## ScMg5In2 in Amm2, (011) surface, ending in 2 Mg over MgIn
r²SCAN results
work function: 3.6 eV

## Cs5Ag5ZnAs4 in P2/m
HSE results
theoretical Eg^dir: 2.17 eV

## C13H11ClN2O2 in P-1
r²SCAN+rVV10 results
E_form: -0.2 eV/atom

## MgZn in Pmma
r²SCAN results
maximum ρλ over the transport axes: 12.6 ×10⁻¹⁶ Ω m²

## Sc6Ge2AsTe3 in C2/m
r²SCAN results
optical reflectivity R at 450 nm: 39 %
optical reflectivity R at 550 nm: 38 %
optical reflectivity R at 633 nm: 43 %
optical reflectivity R at 650 nm: 44 %

## Sc6CuTe2 in P-62m
r²SCAN results
bulk elastic modulus: 76 GPa

## MnPdP in P4/nmm
r²SCAN results
elastic constant C11: 213 GPa
elastic constant C12: 94.9 GPa
elastic constant C13: 126 GPa
elastic constant C33: 319 GPa
elastic constant C44: 36.7 GPa
elastic constant C66: 44.7 GPa

## C14H13Ag2NO5P2 in P-1
r²SCAN+rVV10 results
effective mass of electrons: 2.80 m_e

## SrTa2V2O11 in Cm
r²SCAN results
remark: has imaginary modes
lowest phonon frequency ω_min (imaginary shown as negative): -40 1/cm
ω_max: 1045 1/cm
highest zone-centre LO frequency: 1045 1/cm

## 3R-CuGaO2
BLYP results
theoretical Eg^dir: 1.38 eV
measured: CuGaO2 (Pna21): band gap = 1.47 eV (powder, diffuse reflectance absorption edge)

## HfNi2Si2 in I4/mmm
optPBE-vdW results
E_form: -0.7 eV/atom

## Ta4GaC2P in P-6m2
HSEsol results
lowest optical-branch frequency at the BZ center (negative for an imaginary mode): 84.19 1/cm